Simulation summary

r2SCAN+rVV10 run on monoclinic C5FeSe5 (space group C2/c) finished: volume = 24.6 Å³/atom
rMS-RPBEl run on LiPd2Zn (space group Fm-3m) finished: volume = 13.5 Å³/atom
r2SCAN+rVV10 run on orthorhombic LiGeSi3As4 (space group Pbam) finished: volume = 22.7 Å³/atom
DFT-r2SCAN run on chalcopyrite AgInS2 (space group I-42d) finished: volume = 24.6 Å³/atom; vs lab value: volume 24.16 Å³/atom (diffraction)
DFT-HSE06 run on rhombohedral Rb3CrO3F3 (space group R3) finished: volume = 18.3 Å³/atom
DFT-r2SCAN run on Ca2CuSi (space group P21/m) finished: volume = 24.2 Å³/atom
r2SCAN+rVV10 run on triclinic C7H8AgN5O3 (space group P-1) finished: volume = 9.3 Å³/atom; vs lab value: volume 10.00 Å³/atom (298 K, diffraction)
PET-OMat-S (machine-learned potential) run on monoclinic Sc6SbAs2Se3 (space group C2/m) finished: volume = 21.4 Å³/atom
DFT (LDA) run on orthorhombic Hg3ZnTe4 (space group Amm2) finished: volume = 32.2 Å³/atom
rVV10 run on orthorhombic C4H10N2O4 (space group P212121), at 8 GPa finished: volume = 6.6 Å³/atom; vs lab value: C4H10N2O4 (P212121) at ambient pressure: volume 8.11 Å³/atom (diffraction)
DFT-r2SCAN run on Ca2Pd2Ag (space group C2/c) finished: volume = 21.7 Å³/atom
DFT-r2SCAN run on tetragonal CrFe5Al2 (space group I4/mmm) (remark: doubtful: it relaxed to a cell whose proportions differ from the given one's by over 8%) finished: volume = 12.3 Å³/atom
DFT-r2SCAN run on cubic Mo3Al2C (space group P4132), -1.6% uniaxial strain along [111] finished: volume = 13.3 Å³/atom
r2SCAN+rVV10 run on monoclinic C6H6Cl2CuN4 (space group P21) finished: volume = 11.0 Å³/atom; vs lab value: volume 11.55 Å³/atom (298 K, diffraction)
r2SCAN+U+rVV10 run on Sr2VCl6 (space group C2/m) finished: volume = 26.6 Å³/atom
DFT-PBEsol run on monoclinic PbHgSeTe (space group P2/m) finished: volume = 27.9 Å³/atom
rVV10 run on VS2H (space group R3m), +3% uniaxial strain along [1-100] finished: volume = 13.8 Å³/atom
DFT-r2SCAN run on orthorhombic Sr3Mg4Pd4 (space group Immm) finished: volume = 23.6 Å³/atom
PET-OMat-S+D3(BJ) (machine-learned potential) run on monoclinic Cu2Ga2Se3S (space group C2), at 1 GPa finished: volume = 20.5 Å³/atom
DFT-r2SCAN run on cubic RhNiCuSi (space group F-43m) finished: volume = 11.7 Å³/atom
r2SCAN+rVV10 run on orthorhombic CoNi5 (space group Cmmm) finished: volume = 10.4 Å³/atom
r2SCAN+rVV10 run on cubic Rb2TcBr6 (space group Fm-3m) finished: volume = 31.3 Å³/atom
DFT-r2SCAN run on Cr3Si-type Mo3Pt, at 5 GPa finished: volume = 15.3 Å³/atom; vs lab value: Mo3Pt (Pm-3n) at ambient pressure: volume 15.50 Å³/atom (diffraction)
DFT-r2SCAN run on YIrH5 (space group Immm) finished: volume = 8.7 Å³/atom
DFT-r2SCAN run on monoclinic AlZr3N5 (space group P21/m) finished: volume = 12.8 Å³/atom
DFT-r2SCAN run on monoclinic ScGaAl2N4 (space group Pm) finished: volume = 11.6 Å³/atom
DFT-r2SCAN run on tetragonal MnCo5Ga2 (space group I4/mmm) finished: volume = 11.6 Å³/atom
DFT-PBEsol run on Zr3N2 (space group R-3c) finished: volume = 14.1 Å³/atom
SevenNet-l3i5 (machine-learned potential) run on cubic ScIrCo4 (space group F-43m) finished: volume = 13.0 Å³/atom
B3LYP run on rutile GeO2 finished: volume = 9.5 Å³/atom; vs lab value: volume 9.23 Å³/atom (diffraction)
DFT-PBEsol run on NaNbN2 (space group R-3m) finished: volume = 11.8 Å³/atom
DFT (LDA) run on TiMo3 (space group P4/mmm) finished: volume = 15.0 Å³/atom